DFT results

* Sn5Ba (Immm, orthorhombic): r²SCAN (remark: metallic, and in good metals electrons carry most of the heat) ratio of bulk to shear moduli (K/G) 1.87, longitudinal wave speed cL 3.30 km s⁻¹, shear sound velocity 1.85 km s⁻¹, average elastic wave velocity vm 2.05 km s⁻¹, Debye temperature TD 195 K, theoretical minimum κL 0.39 W/(m K); vs measured: Sn5Ba (P6/mmm): Debye temperature 182 K (roughly, from the low-temperature heat capacity, on a single crystal)
* Ni2CoV (Amm2, orthorhombic): r²SCAN (remark: metallic, and in good metals electrons carry most of the heat) ratio of bulk to shear moduli (K/G) 2.11, longitudinal wave speed cL 6.44 km s⁻¹, shear sound velocity 3.47 km s⁻¹, average elastic wave velocity vm 3.87 km s⁻¹, Debye temperature TD 520 K, theoretical minimum κL 1.5 W/(m K)